r2SCAN meta-GGA gives Zn₂Pd₃Y (P6/mmm) an E_f of -0.7 eV per atom.

r2SCAN+U gives V₃MgRb₂F₁₂ (C2/m) an E_f of -3.3 eV per atom.

r2SCAN meta-GGA gives RbSbO₂ (C2/c) an E_f of -1.6 eV per atom.

BLYP gives CrTiSe₂ (P-31m) (remark: doubtful: it includes the strain energy of another functional's geometry) an E_f of -0.6 eV per atom.

r2SCAN meta-GGA gives Zn₆AgCu₂ (C2/m) an E_f of 0.0 eV per atom.

r2SCAN+rVV10 predicts that Na4SrSb2 (R-3m) has an E_f of -0.7 eV per atom.

r2SCAN meta-GGA predicts that Nd3InS6 (Pnnm) has an E_f of -2.0 eV per atom.

MACE-MPA-0 (machine-learned potential) gives VMoP (P-62m) an E_f of -0.6 eV per atom.

r2SCAN meta-GGA gives InPtTi (P-62m) an E_f of -0.7 eV per atom.

r2SCAN meta-GGA predicts that Li2NiGeO4 (P2/c) has an E_f of -1.9 eV per atom.

LAK predicts that Ag₂KPO₄ (I-42m) (remark: doubtful: it includes the strain energy of another functional's geometry) has an E_f of -1.8 eV per atom.

HSE06 hybrid DFT gives HfZr2N4 (Cmcm) an E_f of -1.6 eV per atom.

MACE-MPA-0 (machine-learned potential) predicts that NaNb3O8 (C2/c) has an E_f of -2.7 eV per atom.

DFT-LDA predicts that Cs₂TeO₂F₄ (I4/mmm) (remark: doubtful: it includes the strain energy of another functional's geometry) has an E_f of -2.3 eV per atom.

r2SCAN+U+rVV10 predicts that CrF5 (C2/c) has an E_f of -2.2 eV per atom. Measurements on CrF5 (Pbcm) find a formation enthalpy of -1244 kJ/mol (at 298 K, from gas-phase and heterogeneous equilibria).

r2SCAN meta-GGA predicts that IrRhFe₆ (P4/mmm) has an E_f of -0.2 eV per atom.

GGA-PBEsol predicts that Ga₂InNSb₂ (Cm) has an E_f of 0.0 eV per atom.

r2SCAN+D3(BJ) gives ordered GaBr₀.₂₅Cl₀.₇₅ (Cm) (remark: doubtful: it relaxed to a cell whose proportions differ from the given one's by over 8%) an E_f of -0.9 eV per atom.

GGA-PBEsol predicts that Ta₂HfO₄ (I4₁/amd) has an E_f of -2.1 eV per atom.

r2SCAN meta-GGA gives HP2-silicon(IV) sulfide an E_f of -0.7 eV per atom. Measurements on SiS2 (Ibam) find a formation enthalpy of -250.6 kJ/mol (298 K).

rev-vdW-DF2 predicts that HgYSTe (R-3m) has an E_f of -1.1 eV per atom.

GGA-PBEsol gives Ta₃W₂Nb₄ (P-3m1) an E_f of 0.0 eV per atom.

r2SCAN meta-GGA predicts that Al₃Ga₆Co₂Ba (P6/mmm) has an E_f of -0.4 eV per atom.

r2SCAN meta-GGA predicts that TiNi₂Si (P6₃/mmc) has an E_f of -0.7 eV per atom.